First-principles data

| compound | space group | system | method | remark | calculated E_gap [eV] | expt. |
|---|---|---|---|---|---|---|
| Li2SiO3 (lithium metasilicate) | #36 | - | HSE06 | - | 7.09 | - |
| Ho5O5Br3Cl2 | #166 | - | HSE06 | 4f levels left out | 4.89 | - |
| lead hafnium fluoride PbHfF6 | #174 | - | HSE06 | - | 6.18 | - |
| rhombohedral barium titanate | #160 | +1% biaxial strain in the (0001) plane | r²SCAN | - | 2.79 | unstrained BaTiO3 (P4mm): band gap 3.2 eV |
| barium platinum gold arsenide Ba2PtAuAs2 | #187 | -1.5% biaxial strain in the (11-20) plane | PBE | - | 0.00 | - |
| thallium cadmium telluride Tl2Cd3Te4 | #134 | - | HSE06 | - | 1.03 | - |
| Si2As2O | Cmc21 | - | PBE0@PBE | - | 2.31 | - |
| wurtzite zinc telluride | #186 | -3.6% biaxial strain in the (0001) plane, other dimensions held | HSE06@PBE | - | 2.39 | ZnTe (P63mc): band gap 2.3 eV (nanostructure, micro-photoluminescence of single nanowires at room temperature) |
| alpha-BaZr(PO4)2 | - | - | GW (G0W0@r²SCAN) | - | 7.54 | - |
| (C4H6ON3)(HSO4) | #9 | - | r²SCAN+D4 | - | 3.95 | - |
| SnHfSi2O8 | Cm | - | WC | - | 2.87 | - |
| B2 CdAu | #221 | - | PBEsol | - | 0.00 | - |
| AsAlNP | Pmm2 | - | PBE | - | 0.00 | - |
| ScTlSe2 | R-3m | - | rev-vdW-DF2 | - | 0.50 | - |
| Ag4Al3Si3O12Cl | #218 | - | r²SCAN | - | 2.68 | - |
| cubic boron arsenide | #216 | +3% biaxial strain in the (001) plane, other dimensions held | PBE0@PBE | - | 2.07 | unstrained BAs (cubic (zinc blende), F-43m): band gap 1.82 eV (single crystal, 300 K, UV-visible absorption) |